CoMn2Sb [Imm2] by r²SCAN => max. atomic moment 3.73 Bohr magnetons, magnetization 0.00 T, Fermi-level spin polarization magnitude 0.0 %, FM stabilisation energy against the most favourable competing order -15 meV per magnetic atom; vs experimental value: CoMn2Sb (F-43m): saturation moment per atom 0.98 μB (polycrystal, 5 K, SQUID)
Fe4YPr [F-43m] by r²SCAN (remark: 4f moments left out) => max. atomic moment 2.63 Bohr magnetons, magnetization 0.90 T, Fermi-level spin polarization magnitude 76 %, FM stabilisation energy against the most favourable competing order 71 meV per magnetic atom
Ni5Ca [P6/mmm] by r²SCAN => max. atomic moment 0.62 Bohr magnetons, magnetization 0.37 T, Fermi-level spin polarization magnitude 69 %, FM stabilisation energy against the most favourable competing order 30 meV per magnetic atom
CaGdCu2Ge2 [P-3m1] by r²SCAN => max. atomic moment 7.08 Bohr magnetons, magnetization 0.00 T, Fermi-level spin polarization magnitude 0.0 %, FM stabilisation energy against the most favourable competing order -6 meV per magnetic atom
Pb3FeO4(OH) [P63] by r²SCAN+U => max. atomic moment 3.94 Bohr magnetons, magnetization 0.00 T, FM stabilisation energy against the most favourable competing order -8 meV per magnetic atom
PtMn3Ti2C [P4/mmm] by r²SCAN => max. atomic moment 2.77 Bohr magnetons, magnetization 0.74 T, Fermi-level spin polarization magnitude 35 %, FM stabilisation energy against the most favourable competing order 27 meV per magnetic atom
orthorhombic copper metagermanate [Pmma] by r²SCAN+rVV10 => max. atomic moment 0.68 Bohr magnetons, magnetization 0.00 T, FM stabilisation energy against the most favourable competing order -25 meV per magnetic atom
FePd [Cmmm] by r²SCAN => max. atomic moment 3.57 Bohr magnetons, magnetization 1.46 T, Fermi-level spin polarization magnitude 66 %, FM stabilisation energy against the most favourable competing order 28 meV per magnetic atom; vs experimental value: FePd (CuAuI type, P4/mmm): ordered moment 2.85 μB (for Fe); FePd (P4/mmm): saturation magnetisation 1.382 T
NiTeO3·H2O [Pmn21] by r²SCAN+U => max. atomic moment 1.71 Bohr magnetons, magnetization 0.00 T, FM stabilisation energy against the most favourable competing order -10 meV per magnetic atom
HgTi2OTe2 [P4/mmm] by r²SCAN => max. atomic moment 0.48 Bohr magnetons, magnetization 0.00 T, Fermi-level spin polarization magnitude 0.0 %, FM stabilisation energy against the most favourable competing order -24 meV per magnetic atom
MnMoP2 [P63/mmc] by r²SCAN => max. atomic moment 2.70 Bohr magnetons, magnetization 0.00 T, Fermi-level spin polarization magnitude 0.0 %, FM stabilisation energy against the most favourable competing order -33 meV per magnetic atom
RuFeRa2O6 [P-6m2] by r²SCAN+U => max. atomic moment 3.89 Bohr magnetons, magnetization 0.00 T, FM stabilisation energy against the most favourable competing order -73 meV per magnetic atom
Cr2NiSe4 [C2/m] by r²SCAN+rVV10 => max. atomic moment 2.79 Bohr magnetons, magnetization 0.00 T, FM stabilisation energy against the most favourable competing order -43 meV per magnetic atom
PuNiGa [P-62m] by r²SCAN => max. atomic moment 4.67 Bohr magnetons, magnetization 0.00 T, Fermi-level spin polarization magnitude 0.0 %, FM stabilisation energy against the most favourable competing order -69 meV per magnetic atom
Tc2LaKO6 [Cmmm] by r²SCAN => max. atomic moment 1.38 Bohr magnetons, magnetization 0.00 T, FM stabilisation energy against the most favourable competing order -379 meV per magnetic atom
V3Ra2Cs2F12 [R-3] by r²SCAN+rVV10 (remark: the magnetic order is undecided) => max. atomic moment 2.10 Bohr magnetons, magnetization 0.11 T, FM stabilisation energy against the most favourable competing order -272.3 meV per magnetic atom